Calculated properties

monoclinic AgO₈S₂Ti in C2/m; r2SCAN+U; cell volume per atom: 13.2 Å³ per atom
triclinic Sc₁₃Sn₂ in P1̄; r2SCAN; cell volume per atom: 24.2 Å³ per atom
trigonal Hf₃Se₃Te₅Zr in P3m1, at 2 GPa; rev-vdW-DF2; cell volume per atom: 26.4 Å³ per atom
orthorhombic BrHTl in Immm; r2SCAN+rVV10; cell volume per atom: 27.2 Å³ per atom
orthorhombic Al₂CrO₅ in Cmcm; r2SCAN+U; cell volume per atom: 9.8 Å³ per atom
rhombohedral FLuS in R3̄m; r2SCAN; cell volume per atom: 18.3 Å³ per atom [lab value: volume = 18.72 Å³/atom (diffraction)]
rhombohedral AlB₂LaO₆ in R3̄; r2SCAN; cell volume per atom: 10.5 Å³ per atom
tetragonal FeTi₂W in P4/mmm; r2SCAN; cell volume per atom: 14.8 Å³ per atom